At the DFT-PBEsol level, the (0001) facet of Ti5Si3 in P63/mcm shows a work function of 3.29 eV. In the lab, Ti5Si3 (P63/mcm) shows a work function of 3.71 eV. At the r²SCAN+rVV10 level, TaV4H4 in I4/m shows a formation energy of -0.23 eV/atom. According to DFT-HSE06, Pb2ZrTiO6 in R3 has a theoretical least direct gap of 3.91 eV, a theoretical band gap with spin-orbit coupling of 3.67 eV and a theoretical least direct gap with spin-orbit coupling of 3.67 eV. At the DFT-r2SCAN level, SrBi4Ti4O15 in Cmc21 shows a theoretical Kane energy of the transition across the least direct gap of 0.00 eV. According to DFT-r2SCAN, Y6Cu2Al in Immm has a bulk modulus of 56 GPa. At the BEEF-vdW level, Hg4SSeTe2 in I-42m (-1.2% [110] uniaxial strain) shows a volume of 33.8 Å³/atom. According to DFT-r2SCAN, Nb14SnSb in Cmmm has a colour CIELAB (L*) of 81, a colour CIELAB (a*) of 1, a colour CIELAB (b*) of 4 and a colour CIELAB (C*) of 5. According to r²SCAN+rVV10, a film of cubic ScF3(110) on cubic BaSnO3(110), fit 2 has a work of separation of 2.26 J/m², a shortest distance across of 1.93 Å and an interface dipole of 2.22 eV. According to DFT-r2SCAN, HfTa3Ga2 in Fmm2 has a nearest neighbours (Ga–Ga) of 2.57 Å, a nearest neighbours (Ta–Ga) of 2.71 Å and a nearest neighbours (Hf–Ga) of 2.74 Å. According to DFT-r2SCAN, the (1 0 1) facet of NiZnAl4 in I41/amd (ISPIN = 1) has a surface energy of 1.53 J/m2. At the DFT-r2SCAN level, Li4AlIrO6 in C2 shows a mean Bader charge (Li) of 0.90 e, a mean Bader charge (Al) of 2.58 e, a mean Bader charge (Ir) of 1.96 e and a mean Bader charge (O) of -1.36 e. According to r²SCAN+rVV10, InFeB2O6 in R-3 (remark: not the ground state) has a hole mass (harmonic mean over directions) of 1.741 m_e and a largest spin moment on one atom of 4.133 μB. According to DFT-r2SCAN, XA-type Fe2CoSi has a magnetisation of 1.42 T and a spin polarisation at Fermi level of -15 %. In experiments on Fe2CoSi (F-43m), the saturation moment per atom is 1.22 μB (polycrystal, 5 K, SQUID magnetometry at 5 T). At the r²SCAN with HSE06 band edges level, an O interstitial (O_i) in Tm3B5O12 in Pmna (remark: 4f levels left out) shows a transition level above valence band (+2/+1) of 0.67 eV, a transition level below conduction band (+2/+1) of 6.50 eV, a transition level above valence band (+1/0) of 1.05 eV, a transition level below conduction band (+1/0) of 6.12 eV, a transition level above valence band (0/-1) of 3.49 eV and a transition level below conduction band (0/-1) of 3.68 eV. At the OFR2 level, HfTaMn2 in P4/mmm shows a reflectance at 589 nm of 56.79 %, a refractive index at 589 nm of 4.796, an extinction coefficient at 589 nm of 3.287, a refractive index at 193 nm of 1.296 and an extinction coefficient at 193 nm of 2.956. At the DFT-r2SCAN level, a neutral La interstitial in LaPd4Al in Cmmm (36-atom cell) shows a largest shift of a host atom of 1.569 Å. According to DFT-r2SCAN, ZnAs in Cm has an elastic constant (C44) of 13.1 GPa, an elastic constant (C55) of 33.1 GPa, an elastic constant (C66) of 42.0 GPa, an elastic constant (C15) of 4.0 GPa, an elastic constant (C25) of 12.1 GPa and an elastic constant (C35) of -0.5 GPa. At the r²SCAN+rVV10 level, Sr3GeS4 in Pmm2 shows a shear modulus of 30.0 GPa, a Young's modulus of 75.1 GPa, a Poisson ratio of 0.25, a density of 3.72 g/cm³, a hydrostatic bulk modulus of 50.9 GPa and a universal anisotropy index of 0.98. At the DFT-r2SCAN level, La(HCO2)3 in R3m shows an energy above hull of 123 meV/atom, a cohesive energy of 5.47 eV/atom and a density of 3.28 g/cm³. According to DFT-r2SCAN, Ti2RhPtAl2 in P-6m2 has an interband ε2 (3 eV) of 11 and an interband ε2 (5 eV) of 8.3. According to DFT-r2SCAN, L12 VNi3 has a formation energy of -0.16 eV/atom. According to DFT-r2SCAN, the (114) surface of La3Rh4P4 in Immm has a work function of 3.41 eV. At the r²SCAN+D3(BJ)-ATM level, In2O3 in Pbcn (+4.5% isotropic strain within the (001) plane) (remark: doubtful) shows a static dielectric constant of 16.6. At the r²SCAN+rVV10 level, Tl3US4 in Cmmm shows an elastic constant (C11) of 56.8 GPa, an elastic constant (C12) of 27.8 GPa, an elastic constant (C13) of 35.7 GPa, an elastic constant (C22) of 56.7 GPa, an elastic constant (C23) of 16.9 GPa and an elastic constant (C33) of 73.2 GPa. According to a dielectric-dependent hybrid + spin-orbit coupling, the BaSn0.5Hf0.5O3–BaSn0.5Zr0.5O3 heterointerface (substrate: BaSn0.5Hf0.5O3(001)) (remark: this method failed a lab check: barrier for electrons) has an electron barrier from the first layer into the second of 0.069 eV. According to DFT-r2SCAN, Mg2Zn2Al3 in C2/m has an elastic constant (C44) of 30.1 GPa, an elastic constant (C55) of 32.8 GPa, an elastic constant (C66) of 29.9 GPa, an elastic constant (C15) of -7.4 GPa, an elastic constant (C25) of 16.6 GPa and an elastic constant (C35) of -2.2 GPa. According to DFT-r2SCAN, Li2SrSiO4 in P3121 has an electron Frohlich coupling of 2.73, an electron polaron binding of 187 meV, an electron polaron mass of 1.1 m_e, a hole Frohlich coupling of 7.01 and a mean longitudinal polar phonon of 66 meV. According to DFT-r2SCAN, Ca2Ni4GaGe3 in P-4m2 has an elastic constant (C11) of 171 GPa, an elastic constant (C12) of 48.3 GPa, an elastic constant (C13) of 92.8 GPa, an elastic constant (C33) of 151 GPa, an elastic constant (C44) of 50.1 GPa and an elastic constant (C66) of 30.6 GPa. According to SevenNet-l3i5 (machine-learned potential), ZrVAs2 in P63mc (remark: not the ground state) has a lowest optical phonon at the zone centre (negative if imaginary) of 88.59 cm⁻¹. At the DFT-HSE06 level, N_Si at the PtSi(110)/Si(111) interface (sheet concentration of 1.3×10¹⁴ atoms/cm²) (remark: another sort of site lies lower; an idealized interface; the same calculation in r2SCAN failed its lab check) shows a segregation energy (from the interior of PtSi) of -3.63 eV. At the DFT-r2SCAN level, SrZnSn in P63/mmc shows a nearest neighbours (Zn–Sn) of 2.64 Å, a nearest neighbours (Sr–Sn) of 3.52 Å and a nearest neighbours (Sr–Zn) of 3.53 Å. At the DFT-r2SCAN level, Ca2Pd12P7 in P-3 shows a states at the Fermi level of 0.53 per eV per atom.